DFT results

With DFT (PBEsol), we obtain for ordered GaP0.4As0.2Sb0.4 (I-4m2) a lowest zone-center optical phonon frequency (negative if imaginary) of 43.28 cm-1. Calculations on TeO2 (Fdd2) with hybrid DFT (HSE06) (remark: doubtful: two programs disagree under PBEsol) yield a cell length a of 8.257 angstrom. Calculations on SrHgNiF6 (P-31c) with r²SCAN+U yield a number of 5d electrons per mercury atom in filled states of 9.9, a centroid of the occupied Hg 5d PDOS (E_VBM = 0) of -3.92 eV, a number of 3d electrons per nickel atom in filled states of 8.1, a centroid of the occupied Ni 3d PDOS (E_VBM = 0) of -1.36 eV, a number of 2p electrons per fluorine atom in filled states of 5.7 and a centroid of the occupied F 2p PDOS (E_VBM = 0) of -2.59 eV. With optB86b-vdW, we obtain for a scandium atom occupying a lanthanum lattice site (Sc_La) in BaLaAl2O6 (Fm-3m) (1 in 4) a N(E) within ~0.4 eV of EF of 0.628 states/eV per atom. Calculations on holes in Ge2TeSe (R3m) with HSE06+SOC yield a S at carrier concentration 1e+18 cm⁻³ and T = 600 K of -30 μV/K, a S at carrier concentration 1e+19 cm⁻³ and T = 600 K of 242 μV/K, a S at carrier concentration 1e+20 cm⁻³ and T = 600 K of 122 μV/K and a S at carrier concentration 1e+21 cm⁻³ and T = 600 K of 42 μV/K. With hybrid DFT (HSE06), we obtain for CsClF6 (R-3m) a ΔEf of -1.11 eV per atom. Calculations on a neutral missing copper atom (V_Cu) in CaCuSn (Imm2) (site 4d at 0 0.07 0.38, Cu-rich) with DFT (r2SCAN) yield a formation enthalpy of 0.62 eV. With r²SCAN+rVV10, we obtain for ordered KNaTe0.5S0.5 (P4mm) a mn* parallel to the (001) plane of 0.31 m_0 and an electron effective mass along the c axis of 0.26 m_0. Calculations on Fe2NbSn (Fm-3m) with DFT (r2SCAN) yield an interband contribution to ε2 at 0.5 eV of 32, an interband contribution to ε2 at 0.75 eV of 24, an interband contribution to ε2 at 1 eV of 26, an interband contribution to ε2 at 1.25 eV of 25, an interband contribution to ε2 at 1.5 eV of 30 and an interband contribution to ε2 at 2 eV of 18. Calculations on Pa2O2Se (P-3m1) with DFT (r2SCAN) yield an interband contribution to ε2 at 3 eV of 2.9 and an interband contribution to ε2 at 5 eV of 6.3. Calculations on Pd5RhTe4 (P1) with DFT (r2SCAN) yield a bulk modulus of 93 GPa. Calculations on ordered Cs0.75Rb0.25BrF (Amm2) with DFT-LDA (remark: doubtful: it includes the strain energy of another functional's geometry) yield a ΔEf of -2.05 eV per atom. With DFT (r2SCAN), we obtain for MnPd3Al2 (P4/mmm) a bare intraband plasma frequency ħω_p of 5.42 eV, a minimum Drude plasma frequency over polarization directions of 3.17 eV, a lowest-energy plasmon of 16.44 eV, a −ε1/ε2 at 633 nm of 0.40, a fraction of incident sunlight absorbed by an opaque specimen of 34 % and a T_vis of a 10 nm film of 34 %. With r²SCAN+rVV10, we obtain for AgAuTeSe3 (P21/m) a D(EF) of 0.023 per eV per atom. With r²SCAN shifted to the HSE06 gap, we obtain for cubic NaClO3 a direct absorption onset at α = 10 μm⁻¹ of 7.52 eV, an absorption coefficient at 589 nm from direct transitions of 0.00 per μm and an ideal solar cell efficiency η (thickness L = 0.5 μm, direct absorption) of 0.0 %. Calculations on KMgP3O9 (P-6c2) with DFT (r2SCAN) yield a mean atomic volume of 13.3 Å³/atom. In the lab, it shows a volume of 13.19 Å³/atom (diffraction). Calculations on Na solute in Ni at 900 K with DFT (r2SCAN) yield a ΔG_seg at grain boundaries of -0.904 eV, a segregation energy at the most favourable site of -1.01 eV and a volume increase per atom of solute in solid solution of 5.85 Å3. Calculations on Al3BP3Sb (P3m1) with DFT (r2SCAN) yield a lowest zone-center optical phonon frequency (negative if imaginary) of 51.93 cm-1. With r²SCAN+rVV10, we obtain for Na2DySbTe4 (P2/m) a mean atomic volume of 31.1 Å³/atom. Calculations on Mg2ZrZn4 (Immm) with DFT (r2SCAN) yield a second-order elastic constant C11 of 95.5 GPa, a second-order elastic constant C12 of 44.9 GPa, a second-order elastic constant C13 of 62.2 GPa, a second-order elastic constant C22 of 176 GPa, a second-order elastic constant C23 of 38.7 GPa and a second-order elastic constant C33 of 135 GPa. With DFT (r2SCAN), we obtain for a dilute Si solute in CaGaN (P4/nmm) (remark: it replaces Ga; with a chemical potential of -0.5 eV for the replaced atom) a solution energy E_sol (elemental solute reference) of -0.84 eV. Calculations on BiMnSbO6 (P-31c) with hybrid DFT (HSE06) yield a highest Mn on-site moment magnitude within atom-centered spheres of 2.65 Bohr magnetons. With DFT (r2SCAN), we obtain for Hf2CN (R-3m) a density of 13.19 g/cm3, an energy relative to competing phases of 9 meV atom⁻¹, a crystal binding energy relative to isolated atoms of 7.84 eV per atom and a density of states at the Fermi level of 0.22 per eV per atom. Calculations on Ta4Mo (I4/mmm) with DFT (r2SCAN) yield a reflectivity for light of wavelength 450 nm of 49 %, a reflectivity for light of wavelength 550 nm of 49 %, a reflectivity for light of wavelength 633 nm of 49 % and a reflectivity for light of wavelength 650 nm of 49 %. With DFT (r2SCAN), we obtain for Ti4Pt5Zn (P4/mmm) a ρλ along the worst axis of 20.3 ×10⁻¹⁶ Ω m². Calculations on Sr2Ni2Au (Immm) with DFT (r2SCAN) yield a real part of the dielectric function at 633 nm of -0.84 and an imaginary dielectric function ε2(633 nm) of 16. With DFT (r2SCAN), we obtain for La2FeC2 (C2/m) a barycentre of the filled part of the C 2p band referenced to the Fermi energy of -2.55 eV. With r²SCAN with HSE06 band edges, we obtain for a chlorine atom occupying an oxygen lattice site (Cl_O) in GeNb2O6 (Cc) (site 4a at 0.06 0.08 0.29) (remark: further charges may be stable) a zero-phonon line for hole capture in charge state 0 of 2.26 eV, a relaxation energy for hole capture in charge state 0 of 0.56 eV, an average phonon energy for hole capture in charge state 0 of 77 meV, a lower bound to the Huang-Rhys S factor for hole capture at a centre in charge state 0 of 7.3, a classical activation energy for non-radiative capture of a hole by the defect with charge 0 of 1.30 eV and a free-to-bound emission peak (radiative hole capture, initial q = 0) of 1.70 eV. Calculations on PtTe (P42/mmc) with r²SCAN+rVV10 yield a lightness (L*) of 76, a redness (a*) of -2, a b* of 0.00 and a colour coordinate C* (CIELAB) of 2. With DFT (PBEsol), we obtain for Ti2RuPtGa2 (P-6m2) a resistivity ρ at 300 K of 29.1 μΩ cm. Calculations on ScMnRhPd (F-43m) with DFT (r2SCAN) yield a mean atomic volume of 15.8 Å³/atom. Calculations on CsGd3CCl6 (C2/m) with r²SCAN+rVV10 yield an E_above_hull of 0.0 meV atom⁻¹, a crystal binding energy relative to isolated atoms of 4.93 eV per atom and a density of 4.73 g/cm3.